Simulation summary

Within PET-OMat-S (machine-learned potential), AgCuIn [F-43m] is found to have a ΔEf of 0.09 eV atom⁻¹.
KInBr2 [Pmmn] was studied in vdW-DF-cx, where its ΔEf equals -1.20 eV atom⁻¹.
Within DFT (PBEsol), Pd2BiSb [P-6m2] (wavelength: 633, thickness: 10) is found to have a CIELAB chroma C*ab of 9, a solar-weighted absorptance of a planar surface of 27 %, a light transmittance τv of a layer of thickness 10 nm under daylight illumination of 29 %, a width of the photon-energy range with indefinite permittivity of 0.00 eV and a reflectivity difference ΔR between polarisations at λ = 633 nm of 6 points.
In the lab, LiCoO2 (R-3m) at ambient pressure shows a thermal conductivity of 4 W/(m K) (polycrystal, 280 K, steady-state). layered lithium cobalt oxide [R-3m] (under 3 GPa) was studied in DFT (PBEsol), where its lowest q = 0 optical phonon frequency ν_opt (minus sign if imaginary) equals 259.3 1/cm, its average lattice thermal conductivity at 300 K equals 32.82 W m-1 K-1, its in-plane (⊥ c) lattice thermal conductivity at 300 K equals 44.83 W m-1 K-1, its lattice thermal conductivity in the c direction at 300 K equals 8.800 W m-1 K-1 and its Tr(κL)/3 at 300 K with zero isotopic mass variance equals 33.43 W m-1 K-1.
Within DFT (r2SCAN), Cr3S4 [I4_1/amd] is found to have a calculated energy band gap of 0.00 eV.
LiGa2Al2 [I4/mmm] was studied in DFT (PBEsol), where its volume per atom equals 18.4 Å^3/atom.
K2Te2 [P-62m] was studied in hybrid DFT (HSE06), where its calculated smallest direct band-gap energy Eg,dir equals 1.70 eV.
CaMgOS [P2_1/m] (ordered Pm structure with 50% unlike-atom pairs) was studied in DFT (PBEsol), where its energy relative to the ordered R3m structure equals -5.011 meV per atom.